Calculated properties

Compound	Space group	Case	Theory	Remark	Result	measured
C16H12FeN8	C2/c	-	r²SCAN+rVV10	-	mh* along c 4.4 m_0	-
hexagonal NaCo₃Se₃	P6₃/m	-	DFT (r2SCAN)	-	volumetric mass density 5.59 g/cc; E_compound − E_competing phases 63 meV/atom; E_coh per atom 3.70 eV atom⁻¹	-
Nd2Fe2O3Se2	I4/mmm	-	DFT (r2SCAN)	-	bulk elastic modulus 90 GPa	-
Rb2PuTa3O12	R-3m	-	DFT (r2SCAN)	-	ΔE to next VB (same spin) 0.00 eV	-
monoclinic CuPS₃	C2/m	C2/m order with 43% unlike pairs	DFT-PBEsol	-	near-Fermi-level density of states (DOS, window half-width ≈ 0.4 eV) 0.362 states/eV per atom; E_rel (reference: C2/m ordering, 57% unlike pairs) 178 meV/atom	-
trigonal KLi₂LuSb₂	P3̄m1	titanium dopant on a lutetium site, 1 in 4	r²SCAN+rVV10	doubtful: the moment doesn't fit the electron count, so bands are partly filled on this k-mesh	total spin magnetic moment of the cell 1.281 Bohr magnetons; max. atomic spin moment ms 1.414 Bohr magnetons	-
Fm-3m Pb(111) on R-3m Bi2Se3(0001)	-	-	r²SCAN+rVV10	-	shortest interatomic distance across the interface 3.28 angstrom; interfacial dipole energy -0.913 eV	-
orthorhombic Hf₃TiIn	Imm2	+3% uniaxial strain along [100]	hybrid DFT (HSE06)	-	near-Fermi-level density of states (DOS, window half-width ≈ 0.2 eV) 0.586 states/eV per atom; total energy per atom referenced to zero strain 5.043 meV/atom; uniaxial stress σ (positive in tension) 2.466 GPa	-
hexagonal Ge₂Sb₂Te₅	-	missing tellurium atom, site 2d at 1/3 2/3 0.41, in the growth that favours it most	r²SCAN+rVV10 with HSE06 band edges	further charges may be stable	formation energy in the +2 charge state with the Fermi level at the valence band maximum 0.92 eV; formation energy in the +1 charge state with the Fermi level at the valence band maximum 1.22 eV; formation energy in the 0 charge state with the Fermi level at the valence band maximum 1.11 eV	-
tetragonal La₃Ta₂N₆	I4/mmm	-	DFT (r2SCAN)	-	atomic volume 15.2 Å^3/atom	volume 15.38 Å³/atom (293 K, diffraction)
Re6CoNi	P-6m2	on the lattice of Cu6CoNi	DFT-PBEsol	-	calculated energy gap 0.00 eV	-
rhombohedral BaNiIr₂	R3̄m	-	DFT (r2SCAN)	-	total DOS at the Fermi energy calculated with SOC 0.63 per eV per atom	-